Computed values

amorphous Al40O60, interstitial Ti (Ti_i), site-averaged / HSE06 (remark: this method missed its lab check; a learned potential made the glass; only 1 of 6 sites gave a value) / unrelaxed charge transition level from E_VBM, +2 → +1 in the +2 geometry: 5.05 eV / EC − Et, vertical transition +2 → +1: 0.39 eV / unrelaxed charge transition level from E_VBM, +1 → 0 in the +1 geometry: 5.37 eV / EC − Et, vertical transition +1 → 0: 0.06 eV
Co2Al5 (space group P6_3/mmc) / r2SCAN / mean atomic volume: 13.5 Å³/atom; vs experiment: volume = 13.67 Å³/atom (diffraction)
LiFeInF6 (space group P4_2nm) / r2SCAN+U / TCW: -1.1 K
CuV2Se4 (space group Fd-3m) / r2SCAN+rVV10 / net magnetic moment μ: 0.44 μB per atom
SnF2 (tin difluoride) (space group Cc) / r2SCAN+rVV10 (remark: elastically unstable) / ρ: 5.08 g/cm³; vs experiment: SnF2 (monoclinic, C2/c): density = 4.85 g/cm³
InVO4 (space group Cmcm), neutral V vacancy, V-rich / r2SCAN / ΔEf without atomic relaxation: 16.45 eV / total moment difference (final − initial): 1 μ_B
La2Ni4CuGe3 (space group P-4m2) / r2SCAN / mean atomic volume: 16.8 Å³/atom
BaNiPdSn2 (space group I-4m2) / r2SCAN / wavelength of the dip in reflectivity: 650 nm / reflectivity at the dip: 40 %
ZrMoZn4 (space group F-43m) / SevenNet-0 (machine-learned potential) / bulk modulus B0: 129 GPa
Bi2AsSe (space group R-3m) / r2SCAN+rVV10 / real part of the dielectric constant at a wavelength of 633 nm: -38 / absorptive part ε2 of the complex permittivity for 633 nm light: 38
Mg2Pb4TeSSe4 (space group C2/m) / PET-MAD-S 1.6 (machine-learned potential) / lowest zone-center optical phonon frequency (negative if imaginary): 19.68 cm^-1
BaAg2SnSe4 (space group I222), n-type carriers / r2SCAN with spin–orbit coupling (remark: The undoped crystal's own electrons and holes change the coefficient by 10 μV/K or more up to 10¹⁸ per cm³ at 600 K and up to 10¹⁹ at 900 K, and the second set's often at heavier doping and lower temperature too. Those values hang on the gap, and on giving electrons and holes the same relaxation time. r2SCAN usually makes a gap too narrow. HSE06 gives these bands a gap of 0.88 eV) / peak thermoelectric power factor per relaxation time at 300 K: 8.0 ×10¹⁰ W/(m K² s) / peak thermoelectric power factor per relaxation time at 600 K: 14 ×10¹⁰ W/(m K² s) / peak thermoelectric power factor per relaxation time at 900 K: 20 ×10¹⁰ W/(m K² s)
amorphous Ge15Te45Se40 / r2SCAN+rVV10 (remark: a learned potential made the glass; its conductivities tend to be high) / minimum thermal conductivity κ_min at 300 K from the Cahill model: 0.23 W/(m·K) / Cahill–Pohl κ_min in the high-temperature limit: 0.24 W/(m·K) / longitudinal sound velocity: 2.12 km/s / transverse acoustic velocity: 1.13 km/s
MnVI4 (space group P2/m) / HSE06 / computed band gap: 3.38 eV
Ba3Bi4 (space group Fdd2) / r2SCAN+rVV10 / me* (DOS): 0.24 m₀ / electron effective density of states (Nc) at 300 K: 3e+18 cm^-3 / energy separation to the next conduction band: 0.23 eV / effective mass of holes: 1.1 m₀ / hole density-of-states effective mass: 3.8 m₀ / Nv at 300 K: 1.9e+20 cm^-3
Hf2NbSi2Ge (space group Cmmm) / HSE06 / lowest zone-center optical phonon frequency (negative if imaginary): 28.91 cm^-1
Pd5AuIn3 (space group P6_3/mcm) / LDA / ρ: 12.28 g/cm³ / decomposition energy (negative if stable): 37 meV per atom / electronic density of states at the Fermi level N(EF): 0.34 per eV per atom
Ti2Fe2Rh2InAl (space group P-4m2) / r2SCAN / largest sphere-integrated spin magnetic moment: 2.50 μ_B / mean spin splitting ⟨ΔEs⟩ of the filled bands (topmost 1 eV): 0.111 eV / splitting between spin-up and spin-down bands averaged over the bottom 1 eV of empty states: 0.11 eV / maximum current spin polarization: 29 %
fergusonite lutetium orthotantalate (space group C2/c), O vacancy (V_O), 8f lattice site located at 0.25, 0.47, 0.22 / HSE06 / transition level ε(2+/+) measured from the VBM: 3.61 eV / transition level ε(2+/+) measured down from the CBM: 2.10 eV / transition level ε(+/0) measured from the VBM: 3.84 eV / transition level ε(+/0) measured down from the CBM: 1.88 eV / transition level ε(0/-) measured from the VBM: 5.17 eV / transition level ε(0/-) measured down from the CBM: 0.55 eV
Ca2GaRuO6 (space group P2_1/c), (10-1) face, terminated by half a plane of O, with half a plane of O and O beneath / r2SCAN / Ru magnetic moment (topmost sites, within atomic spheres): 1.31 μ_B
Mn2FeWO6 (space group P1), 300 K / r2SCAN+U / cutoff frequency for 50% of the phonon heat transport: 48 cm^-1 / cutoff frequency for 90% of the phonon heat transport: 160 cm^-1
ZrWSi (space group Pnma) / r2SCAN / lowest zone-center optical phonon frequency (negative if imaginary): 114.4 cm^-1
Zn3BeTe4 (space group P-43m) / r2SCAN+rVV10 / bulk modulus B0: 54 GPa
VFe2B4 (space group Immm), (001) face, Fe-terminated, with B beneath / r2SCAN / Fe magnetic moment (topmost sites, within atomic spheres): 2.17 μ_B
selenate jarosite KFe3(SeO4)2(OH)6 / r2SCAN+U / zz component of the H electric-field-gradient tensor in its principal axis system: 3.79 ×10²¹ V/m² / hydrogen electric field gradient (EFG) asymmetry parameter: 0.07 / magnitude of CQ(H): 0.262 MHz / highest pure quadrupole resonance frequency of hydrogen: 0.201 MHz / zz component of the Se electric-field-gradient tensor in its principal axis system: -3.54 ×10²¹ V/m² / selenium electric field gradient (EFG) asymmetry parameter: 0.01
glaserite-type K3ErV2O8 (space group P-3m1), free holes / HSE06 / thermopower at 900 K for a doping level of 1e+18 cm⁻³: 853 uV/K / thermopower at 900 K for a doping level of 1e+19 cm⁻³: 655 uV/K / thermopower at 900 K for a doping level of 1e+20 cm⁻³: 456 uV/K / thermopower at 900 K for a doping level of 1e+21 cm⁻³: 258 uV/K
Cs7Au5O2 (space group Immm), holes / HSE06 with spin–orbit coupling / thermopower at 300 K for a doping level of 1e+18 cm⁻³: 628 uV/K / thermopower at 300 K for a doping level of 1e+19 cm⁻³: 430 uV/K / thermopower at 300 K for a doping level of 1e+20 cm⁻³: 232 uV/K / thermopower at 300 K for a doping level of 1e+21 cm⁻³: 35 uV/K
CaLaPtAu (space group Amm2) / r2SCAN / average atomic basin volume of calcium from Bader analysis: 14.2 Å3 / average atomic basin volume of lanthanum from Bader analysis: 22.6 Å3 / average atomic basin volume of platinum from Bader analysis: 31.8 Å3 / average atomic basin volume of gold from Bader analysis: 32.4 Å3
CuZn3 (space group Cmcm) / r2SCAN / real part of the dielectric constant at a wavelength of 633 nm: 4.8 / absorptive part ε2 of the complex permittivity for 633 nm light: 15
V3InC (space group Cmcm) / r2SCAN / average net Bader charge per V atom: 0.96 e / average net Bader charge per In atom: -0.90 e / average net Bader charge per C atom: -1.97 e
TiPtZn2 (space group F-43m) / r2SCAN / bulk modulus B0: 162 GPa
Ru5RhPt2 (space group P3m1), uniaxial [11-20] strain of +1.5% / PET-OMAD-S (machine-learned potential) / mean atomic volume: 13.9 Å³/atom